Calculated properties

## Y3Ni2Ge4 (C2/m)
r2SCAN results
ρ$_{calc}$: 6.64 g cm⁻³
E$_{compound}$ − E$_{competing}$ phases: 6 meV per atom
E$_{coh}$ per atom: 4.96 eV/atom
N(E$_F$): 0.44 per eV per atom

## AlAs, +2.25% [111] uniaxial strain
PBE results
volume per atom: 23.8 Å^3/atom
experiment: unstrained AlAs (F-43m): volume 22.67 Å³/atom (diffraction)

## Ge(NH$_2$)$_2$ (Cmc2$_1$, orthorhombic)
the Bethe-Salpeter equation (on r2SCAN's bands) results
energy separation from S$_1$ to the first bright excitonic state: 0.000 meV
energy of the first non-dark singlet exciton relative to the lowest singlet: 0.000 meV
total oscillator strength per unit volume of the lowest-energy bright exciton: 5.05 per nm³
oscillator strength f of the lowest-energy bright exciton, maximized over light polarization: 15.1 per nm³

## hcp Re (P6$_3$/mmc, hexagonal), (0001) plane strained biaxially by +1.2%
PBE results
volume per atom: 15.2 Å^3/atom
experiment: unstrained Re (P63/mmc): volume 14.71 Å³/atom (diffraction)

## CaCu$_2$Si$_2$ (I4/mmm, tetragonal)
LDA results
DOS within ~0.2 eV of E$_F$: 0.297 states/eV per atom

## Bi$_2$O$_2$(C$_4$O$_4$) (C2/m, monoclinic)
r2SCAN+rVV10 results
volume per atom: 13.5 Å^3/atom

## InTe (Fm-3m), -3% biaxial strain in the (111) plane
vdW-DF-C09 results
remark: doubtful
strain energy: 10.85 meV per atom

## Cs2AgBAs2 (C2/m)
r2SCAN results
volume per atom: 35.4 Å^3/atom

## PtS$_2$ (P$\bar{3}$m1, trigonal), two-dimensional crystal, 2 monolayers
PBE+D3(BJ) results
cleaving energy: 0.61 J m-2

## RhInSn (F-43m)
r2SCAN results
bulk modulus K: 114 GPa

## Ba$_2$Bi$_3$ (Fmmm, orthorhombic)
PBE results
ρ$_{calc}$: 7.51 g cm⁻³
E$_{compound}$ − E$_{competing}$ phases: 9 meV per atom
E$_{coh}$ per atom: 3.05 eV/atom
N(E$_F$): 0.52 per eV per atom

## HfNbTi2Si4 (Pmmm), at 10 GPa
PBE results
DOS within ~0.2 eV of E$_F$: 0.521 states/eV per atom

## sodium tungsten bromide (Na₂WBr₆) (R3̄, #148)
r2SCAN+rVV10 results
magnetization M: 0.22 Bohr magnetons per atom

## InAl$_2$NAs$_2$ (I$\bar{4}$m2, tetragonal), (001) plane strained biaxially by +2%
rSCAN results
strain energy: 6.256 meV per atom
direction-averaged in-plane stress σ$_{ip}$ (positive for tension): 2.712 GPa

## Ac2NiO4 (Immm)
r2SCAN linear response, Monte Carlo results
antiferromagnetic ordering temperature T_N from linear-response exchange parameters: 175 K

## LaZn$_2$P$_2$ (P$\bar{3}$m1, trigonal)
r2SCAN results
formation energy: -0.85 eV/atom